Simulation summary

| Crystal | Space group | Case | experiment | Functional | Remark | Result |
|---|---|---|---|---|---|---|
| Fe₁₂Mg₂P₇ | Pm, #6 | - | - | r²SCAN | - | Fe 3d PDOS at E_F (states/eV/Fe atom) 0.57; P 3p PDOS at E_F (states/eV/P atom) 0.12 |
| SeV₂ | C2/m, #12 | - | - | r²SCAN | - | N(E_F) 0.50 per eV per atom |
| BeZnHg4TeSe5 | Cm | - | - | PBEsol | - | calculated band gap 0.00 eV |
| CaS₄Zn₃ | Cmc2₁, #36 | NSP calculation | - | r²SCAN | - | heat of formation -1.32 eV/atom |
| MgO₆Pb₂U | P2₁/c, #14 | - | - | r²SCAN | - | principal EFG component V_zz at the Pb site -11.5 ×10²¹ V/m²; quadrupole asymmetry parameter for lead 0.05; principal EFG component V_zz at the Mg site 0.44 ×10²¹ V/m²; quadrupole asymmetry parameter for magnesium 0.97; magnitude of C_Q(Mg) 2.14 MHz; highest-frequency Mg NQR line 0.567 MHz |
| CaBiO(PO4) | P-1 | - | - | r²SCAN | - | Ca-projected mean phonon frequency 205 cm⁻¹; Bi-projected mean phonon frequency 112 cm⁻¹; P-projected mean phonon frequency 635 cm⁻¹; O-projected mean phonon frequency 467 cm⁻¹ |
| GaIr₂Ti₃ | P4/mmm, #123 | - | - | r²SCAN | - | R at λ = 450 nm 56 %; R at λ = 550 nm 56 %; R at λ = 633 nm 53 %; R at λ = 650 nm 53 % |
| kesterite-type Cu₂GeTe₄Zn | - | Li-for-Zn substitution, at the chemical potential limit most favorable to the defect | - | r2SCAN+rVV10 with HSE06 band edges | - | defect formation enthalpy with the Fermi energy at midgap 0.22 eV |
| Sc3RhS6 | R-3 | - | - | r²SCAN | - | effective mass of electrons 1.10 m0 |
| amorphous B51C49 at 1.772 g/cm³ | - | - | - | r2SCAN+rVV10 | a learned potential made the glass | harmonic specific heat at 100 K 0.195 J/g·K; harmonic specific heat at 150 K 0.396 J/g·K; harmonic specific heat at 200 K 0.612 J/g·K; harmonic specific heat at 250 K 0.819 J/g·K; harmonic specific heat at 300 K 1.01 J/g·K; harmonic specific heat at 400 K 1.31 J/g·K |
| Au₄CaGa₂In | R3̄m, #166 | - | - | r²SCAN | - | R at λ = 450 nm 72 %; R at λ = 550 nm 74 %; R at λ = 633 nm 74 %; R at λ = 650 nm 74 % |
| hexagonal La2O2S | P-3m1 | - | electronic permittivity = 4.67 | r²SCAN | - | electronic part of the relative permittivity (ε_el) 4.87; lowest zone-center optical phonon frequency 104 cm⁻¹; frequency of the highest optical mode at the Γ point (LO–TO splitting included) 522 cm⁻¹ |
| ordered MgSiAs₀.₅P₁.₅ | C2, #5 | C-for-P substitution, 2b (0 0.72 0.5), allowed μ_i giving the lowest defect E_form | - | r2SCAN with HSE06 band edges | - | defect formation enthalpy with the Fermi energy at midgap 2.15 eV |
| ZrCoBi(110)/Te(101̄0) | - | - | - | r2SCAN+rVV10 with HSE06 band edges | - | valence band step from the substrate to the film -0.36 eV; conduction band step from the substrate to the film 0.52 eV |
| LiMnRu₂ | Fm3̄m, #225 | - | - | r²SCAN | not the ground state; doubtful | bulk modulus B 150 GPa |
| CuLiPaS₃ | P2₁/m, #11 | - | - | r²SCAN | - | n-type DOS effective mass 19 m0; N_c at 300 K 2.1e+21 cm⁻³; energy offset of the next same-spin conduction band 0.00 eV; effective mass of a hole (m*_h) 2.0 m0; m_dh* 4.0 m0; effective DOS N_v (T = 300 K) 2e+20 cm⁻³ |
| Cu₄LaO₈Sr₃ | Pmc2₁, #26 | - | - | HSE06 | - | max. abs. magnetic moment per Cu atom (within atomic spheres) 0.67 Bohr magnetons |
| BiCa₂MgN | P4/mmm, #123 | - | - | r2SCAN + SOC | The undoped crystal's own electrons and holes change the coefficient by 10 μV/K or more up to 10²⁰ per cm³ at 300 K, up to 10²⁰ at 600 K and up to 10²⁰ at 900 K, and the second set's often at heavier doping and lower temperature too. Those values hang on the overlap, and on giving electrons and holes the same relaxation time. r2SCAN can close a real gap. HSE06 gives these bands no gap | intrinsic a-axis conductivity per unit relaxation time (σ_a/τ) at T = 300 K 5.3 ×10¹⁸ per Ω m s; intrinsic a-axis conductivity per unit relaxation time (σ_a/τ) at T = 600 K 6.6 ×10¹⁸ per Ω m s; intrinsic a-axis conductivity per unit relaxation time (σ_a/τ) at T = 900 K 8.3 ×10¹⁸ per Ω m s; intrinsic c-axis conductivity per unit relaxation time (σ_c/τ) at T = 300 K 7.8 ×10¹⁸ per Ω m s; intrinsic c-axis conductivity per unit relaxation time (σ_c/τ) at T = 600 K 11 ×10¹⁸ per Ω m s; intrinsic c-axis conductivity per unit relaxation time (σ_c/τ) at T = 900 K 14 ×10¹⁸ per Ω m s |
| InPt₂Zr | Pmmn, #59 | - | - | r²SCAN | - | Pt 5d PDOS at E_F (states/eV/Pt atom) 0.35; Zr 4d PDOS at E_F (states/eV/Zr atom) 0.88; In 5s PDOS at E_F (states/eV/In atom) 0.042; In 5p PDOS at E_F (states/eV/In atom) 0.43 |
| Au₆Mg₅Rh | Immm, #71 | - | - | r²SCAN | metallic, and in good metals electrons carry most of the heat | B/G 4.25; P-wave velocity V_P 3.50 km s⁻¹; S-wave velocity V_S 1.48 km s⁻¹; average sound velocity 1.67 km s⁻¹; Debye temperature (Θ_D) 194 K; lower limit of lattice thermal conductivity 0.54 W m⁻¹ K⁻¹ |
| Sb2O2(Se2O5)(SeO3)2 | Pc | - | - | r²SCAN | - | Sb 5s orbital occupancy per atom 0.7; band center ε_5s − E_VBM of occupied Sb states -9.36 eV; Sb 5p orbital occupancy per atom 1.0; band center ε_5p − E_VBM of occupied Sb states -5.86 eV; Se 4p orbital occupancy per atom 2.0; band center ε_4p − E_VBM of occupied Se states -5.28 eV |
| P₂SbSc₄ | Cmcm, #63 | - | - | r²SCAN | - | unscreened plasma energy of the conduction electrons 2.25 eV; minimum unscreened ħω_p over polarizations 1.27 eV; lowest bulk plasmon energy 16.35 eV; solar absorptance of an opaque sample 59 %; luminous transmittance T_lum for a 10 nm thin film 33 %; hyperbolic window width 0.00 eV |
| AsBiSe₃ | P2₁/m, #11 | conduction-band electrons | - | HSE06 + SOC | - | Seebeck coefficient at 600 K and a carrier concentration of 1e+18 cm⁻³ -496 μV/K; Seebeck coefficient at 600 K and a carrier concentration of 1e+19 cm⁻³ -312 μV/K; Seebeck coefficient at 600 K and a carrier concentration of 1e+20 cm⁻³ -155 μV/K; Seebeck coefficient at 600 K and a carrier concentration of 1e+21 cm⁻³ -69 μV/K |
| FeMn₂MoO₆ | P1, #1 | - | - | r2SCAN+U | - | magnetic moment 0.40 μB/atom |
| SnTe | Pnma | - | - | the study of doping limits (r2SCAN+rVV10, against HSE06's band edges) | - | depth of the n-type pinning level below the bottom of the conduction band -0.19 eV; E_pin(p-type) − E_VBM -0.46 eV |
| Ni₅Pd₂Pt₅ | C2/m, #12 | - | - | r²SCAN | - | Ni 3d PDOS at E_F (states/eV/Ni atom) 1.41; Pd 4d PDOS at E_F (states/eV/Pd atom) 0.67; Pt 5d PDOS at E_F (states/eV/Pt atom) 0.70 |
| Tl2MoI6 | R-3 | - | - | HSE06 | - | calculated band gap 0.00 eV |
| IrPtSi | F4̄3m, #216 | - | - | r²SCAN | - | mean atomic volume 14.9 Å^3/atom |
| CrMn | Imma, #74 | - | - | r²SCAN | - | heat of formation 0.02 eV/atom |
| AlMo₂Ti | F4̄3m, #216 | - | - | r²SCAN | - | R at λ = 450 nm 56 %; R at λ = 550 nm 55 %; R at λ = 633 nm 54 %; R at λ = 650 nm 55 % |
| Au₂Cu₇Sn₃ | P3m1, #156 | - | - | SevenNet-0 (machine-learned potential) | - | mean atomic volume 16.6 Å^3/atom |
| Ir₅Rh₄ | Immm, #71 | - | - | r²SCAN | - | R at λ = 450 nm 77 %; R at λ = 550 nm 78 %; R at λ = 633 nm 78 %; R at λ = 650 nm 78 % |